Simulation summary

Crystal & Space group & Method & Atomic volume [Å^3/atom] & experiment \\
\hline
NbRu2Al & #123 & MACE-MPA-0 (machine-learned potential) & 15 & NbRu2Al (Fm-3m): volume = 14.43 Å³/atom (diffraction) \\
AgIn2AsS2 & #119 & r2SCAN meta-GGA & 26 & - \\